First-principles data

crystal  space group  observed  functional  result
RhMg4Ca  Pmma  -  DFT-r2SCAN  plasma frequency 4.24 eV; rms band velocity at the Fermi level 5.29 ×10⁵ m/s; bulk resistivity × electron mean free path 16.0 ×10⁻¹⁶ Ω m²; minimum plasma frequency 3.76 eV; maximum plasma frequency 4.54 eV; ρλ product along the best axis 14.0 ×10⁻¹⁶ Ω m²
Nb3InSn  P21/m  -  DFT-r2SCAN  plasma frequency 3.73 eV; rms band velocity at the Fermi level 4.70 ×10⁵ m/s; bulk resistivity × electron mean free path 17.6 ×10⁻¹⁶ Ω m²; minimum plasma frequency 3.46 eV; maximum plasma frequency 4.13 eV; ρλ product along the best axis 14.3 ×10⁻¹⁶ Ω m²
Sn2NiNb6  P-62m  -  DFT-r2SCAN  plasma frequency 2.46 eV; rms band velocity at the Fermi level 2.71 ×10⁵ m/s; bulk resistivity × electron mean free path 23.5 ×10⁻¹⁶ Ω m²; minimum plasma frequency 1.83 eV; maximum plasma frequency 3.39 eV; ρλ product along the best axis 12.9 ×10⁻¹⁶ Ω m²
SnPd14Sb  P4/mmm  -  DFT-r2SCAN  plasma frequency 4.05 eV; rms band velocity at the Fermi level 3.55 ×10⁵ m/s; bulk resistivity × electron mean free path 12.1 ×10⁻¹⁶ Ω m²; minimum plasma frequency 3.98 eV; maximum plasma frequency 4.18 eV; ρλ product along the best axis 11.4 ×10⁻¹⁶ Ω m²
Pt2PdSr8  C2/m  -  DFT-r2SCAN  plasma frequency 2.10 eV; rms band velocity at the Fermi level 3.69 ×10⁵ m/s; bulk resistivity × electron mean free path 43.0 ×10⁻¹⁶ Ω m²; minimum plasma frequency 1.98 eV; maximum plasma frequency 2.30 eV; ρλ product along the best axis 37.1 ×10⁻¹⁶ Ω m²
ZnPd6Si  I4/mmm  -  DFT-r2SCAN  plasma frequency 5.62 eV; rms band velocity at the Fermi level 6.09 ×10⁵ m/s; bulk resistivity × electron mean free path 10.4 ×10⁻¹⁶ Ω m²; minimum plasma frequency 5.56 eV; maximum plasma frequency 5.65 eV; ρλ product along the best axis 9.67 ×10⁻¹⁶ Ω m²
In2Au6La  Immm  -  DFT-r2SCAN  plasma frequency 4.26 eV; rms band velocity at the Fermi level 6.76 ×10⁵ m/s; bulk resistivity × electron mean free path 19.5 ×10⁻¹⁶ Ω m²; minimum plasma frequency 4.09 eV; maximum plasma frequency 4.56 eV; ρλ product along the best axis 16.7 ×10⁻¹⁶ Ω m²
Mg2AgZn3  Fmmm  -  DFT-r2SCAN  plasma frequency 7.06 eV; rms band velocity at the Fermi level 11.6 ×10⁵ m/s; bulk resistivity × electron mean free path 11.8 ×10⁻¹⁶ Ω m²; minimum plasma frequency 6.94 eV; maximum plasma frequency 7.12 eV; ρλ product along the best axis 11.4 ×10⁻¹⁶ Ω m²
La5CoIn  P4/mmm  -  DFT-r2SCAN  plasma frequency 2.11 eV; rms band velocity at the Fermi level 2.04 ×10⁵ m/s; bulk resistivity × electron mean free path 24.9 ×10⁻¹⁶ Ω m²; minimum plasma frequency 2.00 eV; maximum plasma frequency 2.16 eV; ρλ product along the best axis 23.8 ×10⁻¹⁶ Ω m²
SrNi2Sb2  I4/mmm  -  DFT-r2SCAN  plasma frequency 4.64 eV; rms band velocity at the Fermi level 6.19 ×10⁵ m/s; bulk resistivity × electron mean free path 14.5 ×10⁻¹⁶ Ω m²; minimum plasma frequency 4.36 eV; maximum plasma frequency 5.17 eV; ρλ product along the best axis 12.8 ×10⁻¹⁶ Ω m²
FeMn4V5  P4/mmm  -  DFT-r2SCAN  plasma frequency 4.14 eV; rms band velocity at the Fermi level 3.65 ×10⁵ m/s; bulk resistivity × electron mean free path 12.4 ×10⁻¹⁶ Ω m²; minimum plasma frequency 4.09 eV; maximum plasma frequency 4.24 eV; ρλ product along the best axis 12.3 ×10⁻¹⁶ Ω m²
Hf2MoCu  Fm-3m  -  DFT-r2SCAN  plasma frequency 4.70 eV; rms band velocity at the Fermi level 4.79 ×10⁵ m/s; bulk resistivity × electron mean free path 10.8 ×10⁻¹⁶ Ω m²
Al5Ir6V  Immm  -  DFT-r2SCAN  plasma frequency 2.56 eV; rms band velocity at the Fermi level 4.75 ×10⁵ m/s; bulk resistivity × electron mean free path 39.8 ×10⁻¹⁶ Ω m²; minimum plasma frequency 2.21 eV; maximum plasma frequency 3.03 eV; ρλ product along the best axis 30.3 ×10⁻¹⁶ Ω m²
AlIrMg2  P63/mmc  -  DFT-r2SCAN  plasma frequency 5.09 eV; rms band velocity at the Fermi level 5.43 ×10⁵ m/s; bulk resistivity × electron mean free path 11.9 ×10⁻¹⁶ Ω m²; minimum plasma frequency 4.06 eV; maximum plasma frequency 5.53 eV; ρλ product along the best axis 11.4 ×10⁻¹⁶ Ω m²
ordered Zr0.5Ti0.5Pd7  P4/mmm  -  DFT-r2SCAN  plasma frequency 3.96 eV; rms band velocity at the Fermi level 3.20 ×10⁵ m/s; bulk resistivity × electron mean free path 12.2 ×10⁻¹⁶ Ω m²; minimum plasma frequency 3.48 eV; maximum plasma frequency 4.17 eV; ρλ product along the best axis 11.4 ×10⁻¹⁶ Ω m²
Ga3ZnRh4Ca2  P-4m2  -  DFT-r2SCAN  plasma frequency 3.59 eV; rms band velocity at the Fermi level 5.29 ×10⁵ m/s; bulk resistivity × electron mean free path 21.0 ×10⁻¹⁶ Ω m²; minimum plasma frequency 2.94 eV; maximum plasma frequency 3.88 eV; ρλ product along the best axis 18.3 ×10⁻¹⁶ Ω m²
IrMo3Nb4  Pmmm  -  DFT-r2SCAN  plasma frequency 5.26 eV; rms band velocity at the Fermi level 5.20 ×10⁵ m/s; bulk resistivity × electron mean free path 10.4 ×10⁻¹⁶ Ω m²; minimum plasma frequency 4.94 eV; maximum plasma frequency 5.51 eV; ρλ product along the best axis 9.65 ×10⁻¹⁶ Ω m²
Pd4Sc4Y3  Immm  -  DFT-r2SCAN  plasma frequency 2.12 eV; rms band velocity at the Fermi level 2.02 ×10⁵ m/s; bulk resistivity × electron mean free path 24.3 ×10⁻¹⁶ Ω m²; minimum plasma frequency 1.31 eV; maximum plasma frequency 2.59 eV; ρλ product along the best axis 17.2 ×10⁻¹⁶ Ω m²
NiRhCuSn  F-43m  -  DFT-r2SCAN  plasma frequency 5.69 eV; rms band velocity at the Fermi level 5.33 ×10⁵ m/s; bulk resistivity × electron mean free path 9.49 ×10⁻¹⁶ Ω m²; degree of transport spin polarisation 18 %
Ga4Zn3AuY2  P-4m2  -  DFT-r2SCAN  plasma frequency 4.97 eV; rms band velocity at the Fermi level 7.91 ×10⁵ m/s; bulk resistivity × electron mean free path 16.4 ×10⁻¹⁶ Ω m²; minimum plasma frequency 4.58 eV; maximum plasma frequency 5.15 eV; ρλ product along the best axis 15.0 ×10⁻¹⁶ Ω m²
RbAu2In2  C2/m  -  DFT-r2SCAN  plasma frequency 4.52 eV; rms band velocity at the Fermi level 8.13 ×10⁵ m/s; bulk resistivity × electron mean free path 21.0 ×10⁻¹⁶ Ω m²; minimum plasma frequency 3.71 eV; maximum plasma frequency 4.91 eV; ρλ product along the best axis 18.3 ×10⁻¹⁶ Ω m²
Rh4Ni2Zr2B  I4/mmm  -  DFT-r2SCAN  plasma frequency 3.19 eV; rms band velocity at the Fermi level 3.06 ×10⁵ m/s; bulk resistivity × electron mean free path 17.9 ×10⁻¹⁶ Ω m²; minimum plasma frequency 2.76 eV; maximum plasma frequency 3.38 eV; ρλ product along the best axis 16.0 ×10⁻¹⁶ Ω m²
SrRhB2O6  R-3  -  DFT-r2SCAN  plasma frequency 0.99 eV; rms band velocity at the Fermi level 1.07 ×10⁵ m/s; bulk resistivity × electron mean free path 64.6 ×10⁻¹⁶ Ω m²; minimum plasma frequency 0.42 eV; maximum plasma frequency 1.18 eV; ρλ product along the best axis 47.8 ×10⁻¹⁶ Ω m²
ordered YGe0.5Si0.5  P21/m  -  DFT-r2SCAN  plasma frequency 3.71 eV; rms band velocity at the Fermi level 5.06 ×10⁵ m/s; bulk resistivity × electron mean free path 18.6 ×10⁻¹⁶ Ω m²; minimum plasma frequency 1.85 eV; maximum plasma frequency 5.52 eV; ρλ product along the best axis 8.30 ×10⁻¹⁶ Ω m²
Sn2In3AgS8  R3m  -  DFT-r2SCAN  plasma frequency 0.55 eV; rms band velocity at the Fermi level 2.33 ×10⁵ m/s; bulk resistivity × electron mean free path 399 ×10⁻¹⁶ Ω m²; minimum plasma frequency 0.40 eV; maximum plasma frequency 0.62 eV; ρλ product along the best axis 314 ×10⁻¹⁶ Ω m²
Pb  Im-3m  Pb (Fm-3m): plasma energy = 7.36 eV (from a Drude fit to permittivity)  DFT-r2SCAN  plasma frequency 9.82 eV; rms band velocity at the Fermi level 14.1 ×10⁵ m/s; bulk resistivity × electron mean free path 7.35 ×10⁻¹⁶ Ω m²
RhMgDy4  F-43m  -  DFT-r2SCAN  plasma frequency 1.39 eV; rms band velocity at the Fermi level 1.49 ×10⁵ m/s; bulk resistivity × electron mean free path 41.4 ×10⁻¹⁶ Ω m²
Yb2Pd3AuSi4  P-4m2  -  DFT-r2SCAN  plasma frequency 4.18 eV; rms band velocity at the Fermi level 4.37 ×10⁵ m/s; bulk resistivity × electron mean free path 13.5 ×10⁻¹⁶ Ω m²; minimum plasma frequency 3.90 eV; maximum plasma frequency 4.31 eV; ρλ product along the best axis 13.2 ×10⁻¹⁶ Ω m²
ScRhPdSn  F-43m  -  DFT-r2SCAN  plasma frequency 5.21 eV; rms band velocity at the Fermi level 5.52 ×10⁵ m/s; bulk resistivity × electron mean free path 10.2 ×10⁻¹⁶ Ω m²
GaZnCo2  I4/mmm  -  DFT-r2SCAN  plasma frequency 4.00 eV; rms band velocity at the Fermi level 3.69 ×10⁵ m/s; bulk resistivity × electron mean free path 11.9 ×10⁻¹⁶ Ω m²; minimum plasma frequency 3.60 eV; maximum plasma frequency 4.18 eV; ρλ product along the best axis 10.4 ×10⁻¹⁶ Ω m²
Pt4La3Sb4  Immm  -  DFT-r2SCAN  plasma frequency 2.40 eV; rms band velocity at the Fermi level 4.28 ×10⁵ m/s; bulk resistivity × electron mean free path 38.7 ×10⁻¹⁶ Ω m²; minimum plasma frequency 1.27 eV; maximum plasma frequency 2.80 eV; ρλ product along the best axis 28.3 ×10⁻¹⁶ Ω m²
GaSn4  C2/m  -  DFT-r2SCAN  plasma frequency 7.11 eV; rms band velocity at the Fermi level 10.2 ×10⁵ m/s; bulk resistivity × electron mean free path 10.5 ×10⁻¹⁶ Ω m²; minimum plasma frequency 6.26 eV; maximum plasma frequency 7.71 eV; ρλ product along the best axis 9.05 ×10⁻¹⁶ Ω m²